* Cu2O (copper oxide) (#224), +1.5% strain applied along the [001] axis: PET-OMat-S (machine-learned potential) cell volume per atom 13.1 Å³/atom; vs measured: unstrained Cu2O (Pn-3m): volume = 12.97 Å³/atom (diffraction)
* Pt4SiH2 (Cmmm): PBEsol cell volume per atom 11.6 Å³/atom